Calculated properties

At the HSE level, Y₄Co₂Sn₅ in No. 12 shows a volume of 23.0 Å³ per atom. When URu2Si2 (I4/mmm) is measured, the volume is 16.40 Å³/atom (diffraction). At the GGA-PBEsol level, URu₂Si₂ in No. 139 shows a volume of 15.9 Å³ per atom. According to SevenNet-0 (machine-learned potential), LaY₃Zn₃Ga in No. 160 (25% unlike-species pairs, R3m ordering) has a volume of 23.9 Å³ per atom. According to r²SCAN, ScMg₆Zr in No. 123 has a volume of 22.5 Å³ per atom. According to MS0, TiWGeSi₃ in No. 5 has a volume of 14.1 Å³ per atom. According to r²SCAN+U, Sr₅Ca₃CoFe₇O₂₄ in No. 8 has a volume of 11.2 Å³ per atom. At the HSE06+D3 level, LuHBrI in No. 156 shows a volume of 24.0 Å³ per atom. According to r²SCANh, TiSnO3 in R3m has a volume of 12.5 Å³ per atom. In the lab, TaPt3 (Pmmn) shows a volume of 15.39 Å³/atom (diffraction). At the WC level, TaPt₃ in No. 221 shows a volume of 15.5 Å³ per atom. According to r²SCAN, K2Pd3Se4 in Fmmm has a volume of 25.9 Å³ per atom. According to r²SCAN, Mg2LaAs2 in P-3m1 has a volume of 24.1 Å³ per atom. According to r²SCAN, Ba₃Ru₂O₉ in No. 167 has a volume of 14.4 Å³ per atom. At the r²SCAN level, ordered YSb₀.₂As₀.₈ in No. 71 shows a volume of 25.7 Å³ per atom. According to LDA, NaLi2P in R3m has a volume of 18.4 Å³ per atom. At the r²SCAN level, Fe₆NiRh in No. 65 shows a volume of 12.1 Å³ per atom. At the r²SCAN level, a statistically disordered mixed crystal of Ba₃V₀.₅P₁.₅O₈ in No. 166 shows a volume of 15.0 Å³ per atom. At the r²SCAN level, Au₄AgIn in No. 12 shows a volume of 18.1 Å³ per atom. At the r²SCAN level, WBe₂C₂ in No. 194 shows a volume of 8.1 Å³ per atom. According to SevenNet-l3i5 (machine-learned potential), Fe₃NiSi₄ in No. 146 (at a pressure of 2.5 GPa) has a volume of 11.0 Å³ per atom. At the PET-MAD-S 1.6 (machine-learned potential) level, Hg₄SSe₂Te in No. 10 shows a volume of 24.4 Å³ per atom. At the r²SCAN level, Hf2Cr3Fe in C2/m shows a volume of 15.2 Å³ per atom. At the r²SCAN level, ScFeNi₂C in No. 123 shows a volume of 11.5 Å³ per atom. According to rVV10, W2MoS5Se in Cm has a volume of 19.1 Å³ per atom. Experiment gives BaSe (Fm-3m) a volume of 35.94 Å³/atom (diffraction). At the rVV10 level, NaCl-type barium monoselenide shows a volume of 36.9 Å³ per atom.